Ti2TaMn3 (space group P4/mmm) was studied in DFT-r2SCAN, where its distance to the convex hull equals 5 meV atom⁻¹, its cohesive energy equals 4.62 eV/atom, its DOS at E$_{F}$ equals 0.60 per eV per atom, its Sommerfeld constant without mass enhancement equals 8.52 mJ/(mol K²), its D$_{calc}$ equals 8.78 g/cm³ and its ΔH$_{f}$ (incl. SOC) equals -0.127 eV/atom. Within r²SCAN+U, Rb$_{2}$Ni(SO$_{4}$)$_{2}$·6H$_{2}$O Tutton salt is found to have an entropy of lattice vibrations at 50 K of 62 J/(mol K), an entropy of lattice vibrations at 100 K of 167 J/(mol K), an entropy of lattice vibrations at 200 K of 347 J/(mol K), an entropy of lattice vibrations at 298 K of 496 J/(mol K), an entropy of lattice vibrations at 600 K of 834 J/(mol K) and an entropy of lattice vibrations at 1000 K of 1141 J/(mol K). a-Ge$_{14}$S$_{25}$Se$_{25}$Te$_{36}$ was studied in r²SCAN+rVV10 (remark: a learned potential made the glass), where its vibrational entropy (300 K) equals 5.03 k_B per atom and its energy of zero-point motion equals 28.0 meV atom⁻¹. Within PBEsol+DMFT at 300 K with a fixed double counting, paramagnetic, β-MnB (double counting: fixed, bands: pbesol, kelvin: 300) is found to have a PM-state E$_{gap}$ (DMFT) of 0.0 eV, a mass enhancement m*/m from DFT+DMFT of 4.58, a DMFT electronic specific heat coefficient per formula unit of 30.1 mJ/(mol K²), a max. long-lived local moment m$_{z}$ (DMFT, PM phase) of 1.15 μ_B and a maximum instantaneous local moment along a single axis (DMFT) of 2.27 μ_B. Experimentally, it has a band gap of 0 eV (a metal, no gap) and a Sommerfeld coefficient of 5.48 mJ/(mol K²). WHfNbO$_{6}$ (space group P312) (using the WHfTiO$_{6}$ cell parameters) was studied in PBEsol+DMFT, where its linear specific heat coefficient γ equals 29.097 mJ/(mol K²). Ti$_{6}$TlSb (space group Pm$\bar{3}$) was studied in r²SCAN+DMFT at 600 K with a fixed double counting, where its share of the density of states projected onto magnetic ions at the poorer gap edge in dynamical mean-field theory (0 if there is no gap or a wide band sets it) equals 0.00 % and its electronic heat capacity coefficient by DMFT equals 37.68 mJ/(mol K²). Within DFT-r2SCAN, NiAl$_{3}$ with Cu substituted for 4 of the 8 Ni atoms and Pb for 2 of the 24 Al atoms (remark: it fails the test of stability) is found to have a relative formation volume ΔV$_{f}$/V$_{elements}$ of -0.830 %, a Δ$_{f}$H of -0.168 eV/atom and an energy above the convex hull of competing phases of 0.099 eV/atom. Within DFT-r2SCAN, Mg2SbN (space group P63/mmc) is found to have an isochoric heat capacity C$_{V}$ at T = 50 K of 21.6 J/(mol K), an isochoric heat capacity C$_{V}$ at T = 100 K of 41.2 J/(mol K), an isochoric heat capacity C$_{V}$ at T = 200 K of 69.6 J/(mol K), an isochoric heat capacity C$_{V}$ at T = 298 K of 82.8 J/(mol K), an isochoric heat capacity C$_{V}$ at T = 600 K of 94.8 J/(mol K) and an isochoric heat capacity C$_{V}$ at T = 1000 K of 98.0 J/(mol K). Pd2B (space group I4/mcm) was studied in PBEsol+DMFT, where its linear specific heat coefficient γ equals 2.673 mJ/(mol K²). Ca$_{2}$SnS$_{4}$ (space group Pbam) was studied in r²SCAN+rVV10, quasi-harmonic to first order, at constant pressure, with the electrons' part, if any, where its C$_{P}$ (r²SCAN, T = 300 K) equals 163.1 J/(mol K). TaCo$_{2}$ (space group Fd$\bar{3}$m) was studied in PBEsol+DMFT, where its linear specific heat coefficient γ equals 17.283 mJ/(mol K²). Within PBEsol+DMFT, Li$_{2}$Ni$_{3}$Si (space group R$\bar{3}$m) is found to have a linear specific heat coefficient γ of 8.214 mJ/(mol K²). La$_{2}$Au (space group C2/m) was studied in DFT-r2SCAN, where its distance to the convex hull equals 46 meV atom⁻¹, its cohesive energy equals 4.35 eV/atom, its DOS at E$_{F}$ equals 0.83 per eV per atom, its Sommerfeld constant without mass enhancement equals 5.85 mJ/(mol K²), its D$_{calc}$ equals 8.59 g/cm³ and its ΔH$_{f}$ (incl. SOC) equals -0.603 eV/atom. Ca$_{4}$GeSe$_{5}$ (space group I4) was studied in r²SCAN+rVV10, where its entropy of lattice vibrations at 50 K equals 41 J/(mol K), its entropy of lattice vibrations at 100 K equals 132 J/(mol K), its entropy of lattice vibrations at 200 K equals 273 J/(mol K), its entropy of lattice vibrations at 298 K equals 366 J/(mol K), its entropy of lattice vibrations at 600 K equals 536 J/(mol K) and its entropy of lattice vibrations at 1000 K equals 663 J/(mol K). Within DFT-r2SCAN, CaAgZn (space group Pnma) is found to have a distance to the convex hull of 0.0 meV atom⁻¹, a cohesive energy of 2.44 eV/atom, a DOS at E$_{F}$ of 0.55 per eV per atom, a Sommerfeld constant without mass enhancement of 3.90 mJ/(mol K²) and a D$_{calc}$ of 5.42 g/cm³. Within DFT-r2SCAN, MgAg$_{4}$P$_{2}$ (space group R$\bar{3}$m) is found to have a distance to the convex hull of 215 meV atom⁻¹, a cohesive energy of 2.87 eV/atom, a DOS at E$_{F}$ of 0.03 per eV per atom, a Sommerfeld constant without mass enhancement of 0.56 mJ/(mol K²) and a D$_{calc}$ of 6.99 g/cm³. Within r²SCAN+rVV10, CsTl2Sb (space group Cmcm) is found to have a distance to the convex hull of 0.0 meV atom⁻¹, a cohesive energy of 2.39 eV/atom, a DOS at E$_{F}$ of 0.11 per eV per atom, a Sommerfeld constant without mass enhancement of 1.04 mJ/(mol K²), a D$_{calc}$ of 7.44 g/cm³ and a ΔH$_{f}$ (incl. SOC) of -0.314 eV/atom. La$_{12}$Co$_{6}$Ni (space group Im$\bar{3}$) was studied in DFT-r2SCAN, where its distance to the convex hull equals 130 meV atom⁻¹, its cohesive energy equals 4.18 eV/atom, its DOS at E$_{F}$ equals 0.91 per eV per atom, its Sommerfeld constant without mass enhancement equals 40.9 mJ/(mol K²) and its D$_{calc}$ equals 6.80 g/cm³. Within r²SCAN+U, Mn$_{3}$Cr$_{4}$CmO$_{12}$ (space group Im$\bar{3}$) is found to have an entropy of lattice vibrations at 50 K of 0.11 k_B per atom, an entropy of lattice vibrations at 100 K of 0.45 k_B per atom, an entropy of lattice vibrations at 200 K of 1.27 k_B per atom, an entropy of lattice vibrations at 298 K of 2.04 k_B per atom, an entropy of lattice vibrations at 600 K of 3.81 k_B per atom and an entropy of lattice vibrations at 1000 K of 5.27 k_B per atom. Sr$_{6}$Si$_{2}$ON (space group Fm$\bar{3}$m) was studied in r²SCAN+rVV10, where its distance to the convex hull equals 64 meV atom⁻¹, its cohesive energy equals 3.96 eV/atom, its DOS at E$_{F}$ equals 0.55 per eV per atom, its Sommerfeld constant without mass enhancement equals 12.9 mJ/(mol K²) and its D$_{calc}$ equals 3.91 g/cm³. Within PBEsol+DMFT, Ni$_{7}$Au (space group Fm$\bar{3}$m) is found to have a linear specific heat coefficient γ of 182.48 mJ/(mol K²). Within r²SCAN+rVV10, BaPtAgSb2 (space group P4/nmm) is found to have a distance to the convex hull of 0.0 meV atom⁻¹, a cohesive energy of 4.22 eV/atom, a DOS at E$_{F}$ of 0.29 per eV per atom, a Sommerfeld constant without mass enhancement of 3.40 mJ/(mol K²), a D$_{calc}$ of 9.00 g/cm³ and a ΔH$_{f}$ (incl. SOC) of -0.793 eV/atom. CoScTe (space group F-43m) was studied in DFT-r2SCAN, where its isochoric heat capacity C$_{V}$ at T = 50 K equals 14.4 J/(mol K), its isochoric heat capacity C$_{V}$ at T = 100 K equals 42.0 J/(mol K), its isochoric heat capacity C$_{V}$ at T = 200 K equals 63.6 J/(mol K), its isochoric heat capacity C$_{V}$ at T = 298 K equals 69.3 J/(mol K), its isochoric heat capacity C$_{V}$ at T = 600 K equals 73.5 J/(mol K) and its isochoric heat capacity C$_{V}$ at T = 1000 K equals 74.4 J/(mol K). Within DFT-r2SCAN, LaMgSn (space group P4/nmm) is found to have a distance to the convex hull of 16 meV atom⁻¹, a cohesive energy of 3.66 eV/atom, a DOS at E$_{F}$ of 0.36 per eV per atom, a Sommerfeld constant without mass enhancement of 2.55 mJ/(mol K²), a D$_{calc}$ of 5.47 g/cm³ and a ΔH$_{f}$ (incl. SOC) of -0.693 eV/atom. VRh$_{4}$Ga$_{3}$ (space group P4/mmm) was studied in DFT-r2SCAN, where its distance to the convex hull equals 10 meV atom⁻¹, its cohesive energy equals 5.03 eV/atom, its DOS at E$_{F}$ equals 0.35 per eV per atom, its Sommerfeld constant without mass enhancement equals 6.56 mJ/(mol K²) and its D$_{calc}$ equals 10.22 g/cm³. Within r²SCAN+rVV10, NpS$_{4}$Cl$_{4}$ (space group C2/m) is found to have a distance to the convex hull of 62 meV atom⁻¹, a cohesive energy of 3.65 eV/atom, a DOS at E$_{F}$ of 0.19 per eV per atom, a Sommerfeld constant without mass enhancement of 4.05 mJ/(mol K²), a D$_{calc}$ of 3.42 g/cm³ and a ΔH$_{f}$ (incl. SOC) of -1.148 eV/atom. Within DFT-r2SCAN, Mg$_{2}$CrN$_{3}$ (space group Cmc2$_{1}$) is found to have an entropy of lattice vibrations at 50 K of 3.0 J/(mol K), an entropy of lattice vibrations at 100 K of 15.6 J/(mol K), an entropy of lattice vibrations at 200 K of 53.4 J/(mol K), an entropy of lattice vibrations at 298 K of 90.0 J/(mol K), an entropy of lattice vibrations at 600 K of 175.8 J/(mol K) and an entropy of lattice vibrations at 1000 K of 247.2 J/(mol K). Within DFT-r2SCAN, YNi$_{4}$Rh (space group F$\bar{4}$3m) is found to have a distance to the convex hull of 108 meV atom⁻¹, a cohesive energy of 4.93 eV/atom, a DOS at E$_{F}$ of 1.07 per eV per atom, a Sommerfeld constant without mass enhancement of 15.06 mJ/(mol K²) and a D$_{calc}$ of 8.81 g/cm³. Ba4FeTaO8 (space group Cmmm) was studied in r²SCAN+U, where its entropy of lattice vibrations at 50 K equals 34 J/(mol K), its entropy of lattice vibrations at 100 K equals 111 J/(mol K), its entropy of lattice vibrations at 200 K equals 255 J/(mol K), its entropy of lattice vibrations at 298 K equals 365 J/(mol K), its entropy of lattice vibrations at 600 K equals 588 J/(mol K) and its entropy of lattice vibrations at 1000 K equals 762 J/(mol K). 2H-NbSe$_{2}$ was studied in r²SCAN+rVV10, where its distance to the convex hull equals 0.0 meV atom⁻¹, its cohesive energy equals 5.07 eV/atom, its DOS at E$_{F}$ equals 0.33 per eV per atom, its Sommerfeld constant without mass enhancement equals 2.34 mJ/(mol K²) and its D$_{calc}$ equals 6.21 g/cm³. Experiment gives NbSe2 (P63/mmc) a Sommerfeld coefficient of 20.49 mJ/(mol K²) and a density of 6.3 g/cm³ (hexagonal, 298 K). Within PBEsol with the coupling to phonons, RhGe (space group Pnma) is found to have a Sommerfeld coefficient of 3.84 mJ/(mol K²). Measurements on it find a Sommerfeld coefficient of 3.54 mJ/(mol K²) (below 6 K, from the heat capacity, on a polycrystal). NiSn$_{2}$ (space group Fm$\bar{3}$m) was studied in DFT-r2SCAN, where its distance to the convex hull equals 11 meV atom⁻¹, its cohesive energy equals 3.85 eV/atom, its DOS at E$_{F}$ equals 0.37 per eV per atom, its Sommerfeld constant without mass enhancement equals 2.58 mJ/(mol K²), its D$_{calc}$ equals 8.17 g/cm³ and its ΔH$_{f}$ (incl. SOC) equals -0.125 eV/atom.